* HfCoSi [Pnma]: r²SCAN magnetization M 0.27 μB/atom
* CaO, (110)-plane biaxial strain: +1%: BLYP+D3 average volume per atom 14.0 Å³/atom; vs measured: unstrained CaO (Fm-3m): volume 13.91 Å³/atom (diffraction)
* CrB4 [Pnnm]: r²SCAN incompressibility 286 GPa; vs measured: bulk modulus 230 GPa (powder, high-pressure X-ray diffraction)
* Ca2AsBr [R-3m], (0001) surface: r2SCAN+rVV10 VBM depth below vacuum 4.55 eV
* Y2PS [R-3m]: r²SCAN modulus of rigidity 62.4 GPa, E 153 GPa, Poisson's ratio 0.22, ρ_calc 4.53 g/cc, bulk modulus under hydrostatic loading 92.4 GPa, universal elastic anisotropy index 0.61
* La4BiAsSe2 [P2/m]: r2SCAN+rVV10 (remark: metallic, and in good metals electrons carry most of the heat) bulk-to-shear modulus ratio 1.79, longitudinal sound velocity 4.16 km/s, transverse sound velocity 2.35 km/s, mean sound velocity v_m 2.62 km/s, Debye characteristic temperature 249 K, glass limit of κ_lat 0.51 W/mK
* CaFeO3 [P6_3/mmc]: r2SCAN+U incompressibility 135 GPa
* Zn2Pt3O8 [C2/m], electrons: HSE06+SOC Seebeck coefficient (1e+18 cm⁻³ doping, 900 K) -752 uV/K, Seebeck coefficient (1e+19 cm⁻³ doping, 900 K) -554 uV/K, Seebeck coefficient (1e+20 cm⁻³ doping, 900 K) -356 uV/K, Seebeck coefficient (1e+21 cm⁻³ doping, 900 K) -164 uV/K
* Cs2KBaPb2Po(CO3)2F3 [P3m1]: r²SCAN formation enthalpy -2.09 eV/atom
* RbAg4Br7 [Immm]: r2SCAN+rVV10 reflectance (λ = 450 nm) 6 %, reflectance (λ = 550 nm) 0.0 %, reflectance (λ = 633 nm) 15 %, reflectance (λ = 650 nm) 20 %
* non-crystalline HfO2-SiO2 (31 mol% SiO2, balance HfO2): r2SCAN+rVV10 (remark: a learned potential made the glass; this method failed its lab check; its conductivities tend to be low) κ_AF(600 K) 0.797 W/mK
* LiSr8 [I4/mmm]: r²SCAN cohesive energy of the solid 1.73 eV/atom, ρ_calc 2.49 g/cc